Calculated properties

| compound | symmetry | system | functional | remark | result | measured |
|---|---|---|---|---|---|---|
| YAgAu | P4/nmm | - | r²SCAN | - | interband ε2 (3 eV) 10; interband ε2 (5 eV) 7.2 | - |
| BaAg2SnTeS3 | P1 | - | HSE06 + spin-orbit coupling | - | undoped carriers of each sign (600 K) 5.7e+13 per cm³; undoped carriers of each sign (900 K) 1e+16 per cm³ | - |
| Sn3Si5 | R3m, rhombohedral | - | PBEsol | - | volume 24.9 Å³/atom | - |
| Zn11RuZr | C2/m, monoclinic | recoil-free γ-ray resonance absorption by ruthenium-99 | r²SCAN | - | isomer shift against Ru metal (Ru) -0.43 mm/s; quadrupole coupling (Ru) 0.22 mm/s; field gradient Vzz (Ru) 2.79 ×10²¹ V/m²; field gradient's asymmetry (Ru) 0.18 | - |
| CoSbF5 | C2/c, monoclinic | - | r2SCAN+U | - | electrons per atom (filled shells, F 2p) 5.7; band centre from the valence band top (filled shells, F 2p) -4.12 eV | - |
| GaNaFr2ClF5 | I4mm, tetragonal | - | PBEsol | - | mean electron effective mass 0.43 m_e | - |
| Ru3Ti2Sc | P4/mmm, tetragonal | - | r²SCAN | - | formation energy -0.79 eV/atom | - |
| defect chalcopyrite Ga2ZnSe4 | - | Pr substituting for Zn (Pr_Zn) | r2SCAN with HSE06 band edges | 4f levels left out | transition level above valence band (+1/-1) 2.35 eV; transition level below conduction band (+1/-1) 0.16 eV | - |
| CuSbS2 | Pnma, orthorhombic | - | r2SCAN+rVV10 shifted to the HSE06 gap | - | computed onset above band gap 0.15 eV; onset of direct absorption at 10 per μm 2.01 eV; direct absorption at 589 nm 18 per μm; efficiency of an ideal solar cell 0.5 μm thick by direct absorption 27.3 % | - |
| Pt4Sc3Ca | P4/mmm, tetragonal | - | r²SCAN | - | states at Fermi level with spin-orbit coupling 0.50 per eV per atom; cohesive energy with spin-orbit coupling 5.55 eV/atom | - |
| RuAl2 | I4/mmm | at 600 K | r²SCAN | - | lattice thermal conductivity within one 100 nm grain (a) 8.6 W/(m K); lattice thermal conductivity within one 100 nm grain (b) 8.6 W/(m K); lattice thermal conductivity within one 100 nm grain (c) 8.8 W/(m K) | - |
| W2Ba3O9 | R-3c, rhombohedral | O self-interstitial (O_i) | r2SCAN with HSE06 band edges | further charges may be stable | unpaired electrons (charge +2) 0.00; unpaired electrons (charge +1) 1; unpaired electrons (charge 0) 0.00; unpaired electrons (charge -2) 0.00 | - |
| SnGeSi | Imm2 | - | vdW-DF-cx | - | computed band gap 0.00 eV | - |
| amorphous (In2O3)0.379(SnO2)0.621 | - | - | r2SCAN+rVV10 | a learned potential made the glass | mean Born charge (In) 3.34 e; mean Born charge (O) -2.12 e; mean Born charge (Sn) 4.03 e | - |
| VOBr | Pmmn | - | r2SCAN+U+rVV10 | - | largest spin moment within a sphere 1.52 μB | - |
| ZrCuCsSe3 | Cmcm, orthorhombic | - | r2SCAN + spin-orbit coupling | The undoped crystal's own electrons and holes change the coefficient by 10 μV/K or more up to 10¹⁹ per cm³ at 600 K and up to 10¹⁹ at 900 K, and the second set's often at heavier doping and lower temperature too. Those values hang on the gap, and on giving electrons and holes the same relaxation time. r2SCAN usually makes a gap too narrow. HSE06 gives these bands a gap of 0.95 eV | undoped Seebeck coefficient (c, 300 K) 858 μV/K; undoped Seebeck coefficient (c, 600 K) 501 μV/K; undoped Seebeck coefficient (c, 900 K) 369 μV/K | - |
| GdTi0.75Fe0.25O3 | Pnma | random alloy | r2SCAN+U | - | mean nearest neighbour distances (Ti–O) 2.03 Å; mean nearest neighbour distances (Fe–O) 2.12 Å | - |
| InSeF | C2/m | - | r2SCAN+rVV10 and r2SCAN | - | electron Frohlich coupling 1.24; electron polaron binding 36 meV; electron polaron mass 0.30 m_e; hole Frohlich coupling 2.44; hole polaron binding 78 meV; mean longitudinal polar phonon 29 meV | - |
| Hg2GeSiAs4 | I-4, tetragonal | +1% strain applied along the [001] axis | PBEsol | - | lowest optical phonon at the zone centre (negative if imaginary) 24.96 cm⁻¹ | - |
| AgNiPt4 | P4/mmm, tetragonal | (101) surface plane, slab thickness = 8.0 Å | PBEsol+DMFT | - | largest lasting moment of a d shell in the paramagnet 0.713 μB; largest instantaneous moment of a d shell 1.078 μB | - |
| SmOF | R-3m | - | r²SCAN | - | nearest neighbours (Sm–O) 2.33 Å; nearest neighbours (Sm–F) 2.48 Å | - |
| InGaSe (25% In) | P-6m2, hexagonal | random solid solution | r2SCAN+rVV10 | - | formation energy -0.66 eV/atom | - |
| γ-nitrogen (N) | - | - | r2SCAN+rVV10 shifted to the HSE06 gap | - | refractive index at 589 nm (across c) 1.41; refractive index at 589 nm (along c) 1.27 | N2 (solid): refractive index 1.22 (at 488 nm, 60 K), refractive index 1.22 (4 K) |
| MgCeBa3S6 | R-3c, rhombohedral | - | r2SCAN+rVV10 shifted to the HSE06 gap | - | computed onset above band gap 0.00 eV; onset of direct absorption at 10 per μm 2.57 eV; direct absorption at 589 nm 0.00 per μm; efficiency of an ideal solar cell 0.5 μm thick by direct absorption 18.1 % | - |
| CuAlTeO6 | P42nm | (100) surface, ending in 3 O over CuAlTe, pattern: 1 of 2 that end so, from the bulk band edges | HSE06 | - | surface ionization energy 9.04 eV | - |
| BL MgPSe3 | - | - | r2SCAN+rVV10 | this method failed a lab check: work of separation | work of separation 0.235 J/m² | - |
| Pd2Nb | Immm, orthorhombic | - | SCAN | - | formation energy -0.47 eV/atom | - |
| Ba2LiB5O10 | P21/m, monoclinic | holes | HSE06 + spin-orbit coupling | - | Seebeck coefficient at 300 K (doping 1e+18 per cm³) 696 μV/K; Seebeck coefficient at 300 K (doping 1e+19 per cm³) 498 μV/K; Seebeck coefficient at 300 K (doping 1e+20 per cm³) 301 μV/K; Seebeck coefficient at 300 K (doping 1e+21 per cm³) 115 μV/K | - |
| Ti4Mn3Ga | P4/mmm | - | r2SCAN + spin-orbit coupling | - | spin magnetisation 0.17 T | - |
| InTe | Pnnm, orthorhombic | - | r2SCAN+rVV10 | - | computed band gap 0.45 eV | InTe (tetragonal TlSe-type, I4/mcm): band gap 0.4 eV (77 K, scanning tunnelling spectroscopy) |
| AgNiCa4 | C2/c, monoclinic | - | r²SCAN | - | states at the Fermi level 0.57 per eV per atom | - |
| Cs2CaEuSb2 | P-4m2 | - | r2SCAN+rVV10 | - | mean Bader basin volume (Cs) 44.9 Å³; mean Bader basin volume (Ca) 17.2 Å³; mean Bader basin volume (Eu) 25.2 Å³; mean Bader basin volume (Sb) 64.4 Å³ | - |